Calculated properties

Within r2SCAN, Y2C (yttrium hypocarbide) [R-3m, no. 166] (-3% uniaxial strain along [0001]) is found to have a volume of 22.6 Å³/atom. Measurements on unstrained Y2C (R-3m) find a volume of 22.71 Å³/atom (diffraction). A two-dimensional (2D) nanosheet of GeSe (germanium(II) selenide) (two layers, parallel, Ge over Ge) was studied in rev-vdW-DF2, where its binding energy of the two layers equals 0.239 J/m². rock-salt magnesium monosulfide [Fm-3m, no. 225] was studied in PBEsol, where its volume equals 17.4 Å³/atom. When MgS (Fm-3m) is measured, the volume is 17.61 Å³/atom (diffraction). Cs5GdO4 [Cmc2_1, no. 36] was studied in r2SCAN, where its density equals 4.98 g/cm³, its energy above competing phases equals 33 meV/atom and its cohesive energy equals 3.64 eV/atom. Within r2SCAN, SiH3F (monofluorosilane) [Cmc2_1, no. 36] is found to have a density of 1.16 g/cm³, an energy above competing phases of 36 meV/atom and a cohesive energy of 3.32 eV/atom. Within PBE, rock-salt ZnO [Fm-3m] is found to have a calculated band gap of 0.94 eV. In experiments on ZnO (P63mc), the band gap is 3.35 eV (300 K). Within HSE06+D3, HgI2 [Cmc21] is found to have an energy of formation of -0.34 eV/atom. Experimentally, HgI2 (Cmc21) has a formation enthalpy of -24.6 kcal/mol (yellow, 298 K). Ti7Ru4Cu4 [I4/mmm, no. 139] was studied in r2SCAN, where its spin polarisation of the current, negative for the minority spin equals 0.0 %, its lowest plasma frequency of any direction equals 0.89 eV, its highest plasma frequency of any direction equals 3.61 eV, its resistivity times mean free path equals 21.1 10⁻¹⁶ Ω m², its resistivity times mean free path, along the best axis equals 14.7 10⁻¹⁶ Ω m² and its resistivity times mean free path, along the worst axis equals 169.9 10⁻¹⁶ Ω m². Within LDA, SnSi2Ge3 [P3m1, no. 156] is found to have a calculated band gap of 0.00 eV. Within HSE06, Cs3SbS3 [P2_13, no. 198] is found to have a calculated least direct gap of 3.60 eV and a calculated band gap with spin-orbit coupling of 3.49 eV. RbF [R3m] was studied in r2SCAN+rVV10, where its volume equals 21.7 Å³/atom. In experiments on RbF (Fm-3m), the volume is 22.43 Å³/atom (diffraction). antifluorite dipotassium sulfide was studied in PBEsol, where its bulk modulus equals 20 GPa. Within LDA, B2AsSb [R3m, no. 160] is found to have a volume of 15.4 Å³/atom. Sr2NiMnO6 [P-3m1, no. 164] (pH: 7) was studied in a Pourbaix diagram (r2SCAN, with tabulated energies of ions and oxides), where its driving force to decompose in water at pH 7 and 1.23 V equals 0.24 eV per atom, its share of its atoms other than O and H that dissolve or leave as gas at pH 7 and 1.23 V equals 50 % and its volume of the solids with oxygen that it turns into at pH 7 and 1.23 V, over its own equals 0.4. NiCu2Pt [F-43m] was studied in PBE, where its density of states within about 0.2 eV of the Fermi level equals 0.997 states/eV per atom, its mean Fermi velocity equals 2.157 10⁵ m/s, its spin polarisation near the Fermi level equals -37.41 % and its largest spin moment on one atom equals 0.301 μB. ErNiSi2 [Cmcm, no. 63] was studied in r2SCAN+rVV10, where its energy of formation equals -0.89 eV/atom. Within r2SCAN+U+rVV10, NaAg4Mn2Cl12 [P2/m, no. 10] is found to have a density of 3.66 g/cm³, an energy above competing phases of 43 meV/atom and a states at Fermi level of 0.34 per eV per atom. BiSCl [Pnma] was studied in r2SCAN, averaged at 300 K, where its mean hole mass equals 1.90 mₑ. Within PBE, CsFeO2 [Cmce, no. 64] is found to have an energy of formation of -1.50 eV/atom. Within PBEsol, PtAlCu2 [I-4m2, no. 119] is found to have a resistivity times mean free path, ρλ (mean over directions) of 9.181 10⁻¹⁶ Ω m², a resistivity times mean free path, ρλ (in the basal plane) of 11.37 10⁻¹⁶ Ω m², a resistivity times mean free path, ρλ (along c) of 6.632 10⁻¹⁶ Ω m², a Poisson's ratio (Hill average) of 0.359, a longitudinal speed of sound in a polycrystal of 4.842 km/s and a transverse speed of sound in a polycrystal of 2.269 km/s. Within HSEsol, a (11-20)-oriented Cd2SeTe surface [P3m1, no. 156] (11.0 Å film) is found to have a calculated band gap of 2.10 eV. Rb3LaF6 [P2_1/c, no. 14] was studied in r2SCAN, where its density equals 3.80 g/cm³, its energy above competing phases equals 44 meV/atom and its cohesive energy equals 4.65 eV/atom. Within LDA, PdRh [P4/mmm, no. 123] (remark: doubtful: it includes the strain energy of another functional's geometry) is found to have an energy of mixing from Pd and Rh in the Fm-3m structure of 102.1 meV/atom. Within r2SCAN+rVV10, BrF2 [P1, no. 1] is found to have a net moment of 0.00 μB/atom. Within r2SCAN+U, Cs3NiO2(O2)2 [P-1, no. 2] is found to have a volume of 22.6 Å³/atom. Bi2S2AtI [Pmm2] was studied in r2SCAN+rVV10, where its density-of-states mass of the electrons equals 0.73 mₑ, its electron mass in the lightest direction equals 0.10 mₑ, its electron mass in the heaviest direction equals 2.40 mₑ, its electrons' distance to the next band at their edge equals 0.03 eV, its density-of-states mass of the holes equals 2.37 mₑ and its hole mass in the lightest direction equals 0.28 mₑ. Within LDA, TaC2 [P6/mmm, no. 191] (on the lattice of TaB2) is found to have a density of states within about 0.2 eV of the Fermi level of 0.480 states/eV per atom, a mean Fermi velocity of 7.901 10⁵ m/s, a Drude plasma energy (mean over directions) of 10.16 eV, a Drude plasma energy (in the basal plane) of 10.35 eV, a Drude plasma energy (along c) of 9.783 eV and a resistivity times mean free path, ρλ (mean over directions) of 4.324 10⁻¹⁶ Ω m². willemite-II trisilicon tetranitride (-1.5% uniaxial strain along [111]) was studied in GFN1-xTB (tight binding) (remark: doubtful), where its hole mass (harmonic mean over directions) equals 2.280 m_e. Lu2Ni8Be9 [R-3m, no. 166] was studied in r2SCAN, where its density equals 7.46 g/cm³, its energy above competing phases equals 86 meV/atom, its cohesive energy equals 4.55 eV/atom and its states at Fermi level equals 0.68 per eV per atom. Within PBEsol+U, ZnSiN2 (zinc silicon nitride) [P3m1, no. 156] is found to have a lowest optical phonon at the zone centre (negative if imaginary) of 170.2 cm⁻¹. Within r2SCAN+U, LuMoI2Cl4 [Pmma, no. 51] is found to have a largest atomic moment of 2.18 μB, a magnetisation of 0.00 T and a lead of parallel spins over the best other order of -88 meV per magnetic atom. TaMoS4 [Pmma, no. 51] was studied in r2SCAN, where its width of the clear window above the lowest plasmon equals 0.00 eV, its width of the hyperbolic range of photon energy equals 0.22 eV, its chroma C* equals 5, its lightness L* equals 65, its redness a* equals -3 and its yellowness b* equals -4.